| Formula | Space group | System | Theory | Remark | Theoretical VBM–CBM gap [eV] | observed |
|---|---|---|---|---|---|---|
| ordered In<sub>0.5</sub>Ga<sub>0.5</sub>N | P-4m2, no. 115 | biaxial ε<sub>∥</sub> = -2%, (110) plane | HSE06@PBE | - | 1.35 | In0.5Ga0.5N (alloy, wurtzite, P63mc): band gap 1.75 eV (film, 295 K, optical absorption) |
| Li<sub>2</sub>O | Fm-3m, no. 225 | - | HSE06@PBE | - | 6.66 | band gap 8.0 eV |
| RuNiAl2 | P4/mmm | +1.2% uniaxial strain along [001] | PBEsol | - | 0.00 | - |
| LuNaS<sub>2</sub> | C2/m, no. 12 | - | HSE06@PBE | - | 3.29 | - |
| K2SO4 | P63mc | - | DD-RSH-CAM | - | 9.95 | - |
| PtYGe | Cmc2<sub>1</sub>, no. 36 | - | r2SCAN | - | 0.00 | - |
| MgPbSe<sub>2</sub> | Pmmn, no. 59 | - | rev-vdW-DF2 | - | 1.10 | - |
| SnPbO<sub>2</sub> | P4/nmm, no. 129 | 2D sheet, 2 ML | HSE06@PBE | - | 2.44 | - |
| WHfSi | P3m1, no. 156 | - | PBEsol | - | 0.00 | - |
| SrHgC<sub>2</sub>O<sub>6</sub> | R-3, no. 148 | - | r2SCAN | - | 2.54 | - |
| Al<sub>6</sub>MgTb | Fm-3m, no. 225 | - | r2SCAN | 4f levels left out | 0.00 | - |
| FeZn<sub>2</sub>O<sub>4</sub> | C2/c, no. 15 | - | r²SCAN+U | - | 0.38 | - |
| CsAlF4 | P-62m | - | HSE06 | - | 9.33 | - |
| W<sub>3</sub>Nb<sub>2</sub>K<sub>4</sub>O<sub>16</sub> | Fmm2, no. 42 | - | r2SCAN | - | 1.42 | - |
| zinc-blende CdTe | F-43m | - | HSE06@PBE | - | 1.44 | band gap 1.49 eV (300 K) |
| Ba2AgSb | Fm-3m | (110) surface, 14.8 Å film | HSE06@PBE | - | 0.59 | - |
| BiB<sub>3</sub>O<sub>6</sub> | C2, no. 5 | - | HSE06 | - | 5.19 | band gap 4.55 eV (single crystal) |
| PtRb<sub>2</sub>C<sub>2</sub> | P-3m1, no. 164 | - | r2SCAN | - | 1.21 | - |
| HfSnSiGeO8 | Cm | - | HSE06 | - | 3.93 | - |
| NiAsP | Cc, no. 9 | - | HSE06 | - | 1.24 | - |
| ZnSiN<sub>2</sub> | P3m1, no. 156 | biaxial ε<sub>∥</sub> = +1%, (11-20) plane | HSE06@PBE | - | 1.94 | - |
| MnThI6 | R-3 | - | r²SCAN+rVV10 | - | 2.67 | - |
| InTl<sub>8</sub>KS<sub>6</sub> | I4/m, no. 87 | - | r²SCAN+rVV10 | - | 0.99 | - |
| WHfN<sub>2</sub> | P-6m2, no. 187 | - | r2SCAN | - | 0.00 | - |